Calculated properties

At the r2SCAN+rVV10 level, Sc2ErK3Te6 in #12 shows a heat of formation of -1.53 eV/atom.
According to r2SCAN + spin-orbit coupling, Ag3FeF7 in Cm has an orbital magnetic moment of iron with spins along [1 0 0.80] of 0.010 μ_B and a Fe orbital moment for magnetization along the b axis of 0.008 μ_B.
At the r2SCAN+rVV10 level, Y3MgIn2 in P-3m1 shows a G-modulus of 35 GPa and a tensile modulus of 88 GPa.
At the r2SCAN + spin-orbit coupling level, NbCuF6 in #225 (remark: The undoped crystal's own electrons and holes change the coefficient by 10 μV/K or more up to 10¹⁹ per cm³ at 600 K and up to 10²⁰ at 900 K, and the second set's often at heavier doping and lower temperature too. Those values hang on the gap, and on giving electrons and holes the same relaxation time. r2SCAN usually makes a gap too narrow. HSE06 gives these bands a gap of 1.89 eV) shows an intrinsic S at 300 K of 542 uV/K, an intrinsic S at 600 K of 399 uV/K and an intrinsic S at 900 K of 300 uV/K.
At the r2SCAN meta-GGA level, FeMoV4 in #123 shows a ħω_p of 4.53 eV, a r.m.s. Fermi speed of 4.20 ×10⁵ m/s, a ρλ of 10.8 ×10⁻¹⁶ Ω m², a lowest free-carrier plasma energy of 2.81 eV, a largest principal plasma frequency of 5.18 eV and a best-axis ρλ of 8.34 ×10⁻¹⁶ Ω m².
At the DFT (PBEsol) level, Ru2Cr in #12 shows a N(E) within ~0.2 eV of E_F of 1.032 states/eV per atom.
According to r2SCAN meta-GGA, a (001) slab of V2P in #62 has a surface formation energy of 2.32 J m⁻².
At the r2SCAN meta-GGA level, AuIr3La2Ge4 in #115 shows an Au 5d orbital occupancy per atom of 9.5, a mean energy of the filled gold 5d states measured from the Fermi level of -5.47 eV, a Ge 4s orbital occupancy per atom of 1.4, a mean energy of the filled germanium 4s states measured from the Fermi level of -9.21 eV, a Ge 4p orbital occupancy per atom of 2.8 and a mean energy of the filled germanium 4p states measured from the Fermi level of -3.73 eV.
At the r2SCAN+rVV10 level, ZnNdCsTe3 in #63 shows a Cs root mean square displacement (1D RMSD) at 298 K of 0.165 Å, a Nd root mean square displacement (1D RMSD) at 298 K of 0.121 Å, a Zn root mean square displacement (1D RMSD) at 298 K of 0.138 Å and a Te root mean square displacement (1D RMSD) at 298 K of 0.121 Å.
At the r2SCAN meta-GGA level, the (100) surface of SrNbO3 in Pnma (8.5 Å film) shows a calculated band gap E_g of 0.00 eV.
According to r2SCAN+rVV10, R-3m NaInS2(10-11) on Fd-3m Si(111), fit 3 has a shortest nearest-neighbor distance across the interface of 2.16 Å.
According to r2SCAN meta-GGA, Zn3Cu3Mg in #176 has a dip position in the reflection spectrum of 520 nm and a reflectance at the dip minimum of 43 %.
At the r2SCAN+rVV10 level, the wurtzite-structured ZnO(10−10)/Rh(001) interface (remark: this method failed a lab check: a work of adhesion's change between two substrates) shows a work of separation (WoS) of 2.24 J m⁻², an adhesion work (no more than twice the surface energy of the metal) of 2.24 J m⁻² and an angle of contact of 106 degrees.
At the r2SCAN with HSE06 band edges level, a Cu substitutional on Ti in rutile (TiO2) (remark: further charges may be stable) shows a ZPL (e⁻ capture at q = -1) of 2.01 eV, a lattice reorganization energy λ (e⁻ capture, initial q = -1) of 0.66 eV, an average phonon energy for electron capture in charge state -1 of 79 meV, a lower bound on the HR factor for electron capture at charge -1 of 8.3, a classical ΔE_b for nonradiative electron capture at charge -1 of 0.70 eV and a vertical emission energy for radiative electron capture by the -1 state of 1.36 eV.
According to HSE06 hybrid DFT, CoCu2I4 in #121 has a cell volume per atom of 32.4 Å³ per atom.
At the r2SCAN shifted to the HSE06 gap level, K3VO3S in P21/m shows a long-wavelength refractive index of 1.81, a high-frequency dielectric constant ε_∞ of 3.28, a refractive index at a wavelength of 589 nm of 1.86, a Δn (long-wavelength limit) of 0.085, a birefringence Δn at 589 nm of 0.119 and a V-number of 21.
According to r2SCAN+U, WCrO4 in #65 (temperature: 600 K) has a median speed of heat-carrying phonons along the highest-κ direction of 3.4 km/s and a median lifetime of heat-carrying phonons along the direction of highest thermal conductivity of 5.3 ps.
At the HSE06 + spin-orbit coupling level, n-type conduction in Hg2P3Cl in #15 shows a S at carrier concentration 1e+18 cm⁻³ and T = 900 K of -574 uV/K, a S at carrier concentration 1e+19 cm⁻³ and T = 900 K of -378 uV/K, a S at carrier concentration 1e+20 cm⁻³ and T = 900 K of -196 uV/K and a S at carrier concentration 1e+21 cm⁻³ and T = 900 K of -90 uV/K.
According to HSE06 hybrid DFT, a C substitutional on O in Li2O in #62 (remark: further charges may be stable) has a (+4/+2) transition level above the valence band of 1.80 eV, a (+4/+2) transition level below the conduction band of 5.69 eV, a (+2/0) transition level above the valence band of 2.39 eV, a (+2/0) transition level below the conduction band of 5.10 eV, a (0/-1) acceptor level above the valence band of 3.60 eV and a (0/-1) acceptor level below the conduction band of 3.89 eV.
At the r2SCAN meta-GGA level, Pt3RhW in #15 shows a heat of formation of -0.24 eV/atom.
According to r2SCAN meta-GGA, neutral Ba on the Pd site in PdBaP in #187 (24-atom supercell) (remark: doubtful) has a N(E) within ~0.4 eV of E_F of 0.336 states/eV per atom.
According to r2SCAN meta-GGA, Hf3PuCe2N6 in #12 has a worst-axis resistivity scaling figure of merit ρ_0 × λ of 46.1 ×10⁻¹⁶ Ω m².
According to r2SCAN meta-GGA, Ag2O5Se in #58 has an electron effective mass of 1.90 m0.
According to r2SCAN meta-GGA, Zn4MgS5 in #156 has a calculated minimum vertical gap between the valence and conduction bands of 2.81 eV.
At the r2SCAN with HSE06 band edges level, interstitial Be in Be2TeSe in #122 (in the growth limit that most favours this defect) shows a formation energy ΔE_f with the Fermi level at the center of the bandgap of 3.37 eV.
According to r2SCAN+rVV10, ThNa2As2 in #164 has an electron effective mass of 0.72 m0.
According to HSE06 hybrid DFT, AgCuS in Cmcm has a calculated minimum vertical gap between the valence and conduction bands of 1.02 eV and a calculated band gap with SOC of 1.02 eV. As measured, AgCuS (room-temperature orthorhombic (beta), Cmc21) has a band gap of 0.9 eV (optical diffuse reflectance).
According to r2SCAN + spin-orbit coupling, Ga2BaSiO6 in #15 has a valence-band spin splitting Δ_v of 0.00 meV, a spin-splitting parameter α of the valence band of 0.00 eV Å, a spin splitting Δ_CB of 0.00 meV and a conduction-band spin-splitting coefficient α of 0.00 eV Å.
According to HSE06 hybrid DFT, PdGe2O6 in #136 has a cell volume per atom of 9.6 Å³ per atom.
At the r2SCAN meta-GGA level, In3Rh2TiZr2 in #38 shows a colour parameter L* of 79, a CIE 1976 a* coordinate of 1, a b* of 3 and a CIELAB chroma C* of 3.
At the r2SCAN meta-GGA level, DyVO4 in I41/amd (at 600 K) shows a 50% thermal conductivity accumulation frequency at 100 nm grain size of 73 1/cm and a 90% thermal conductivity accumulation frequency at 100 nm grain size of 318 1/cm.
According to r2SCAN meta-GGA, AlAg3Sr2 in #8 has an absorptive part of the interband relative permittivity at 0.5 eV of 87, an absorptive part of the interband relative permittivity at 0.75 eV of 61, an absorptive part of the interband relative permittivity at 1 eV of 34, an absorptive part of the interband relative permittivity at 1.25 eV of 25, an absorptive part of the interband relative permittivity at 1.5 eV of 24 and an absorptive part of the interband relative permittivity at 2 eV of 15.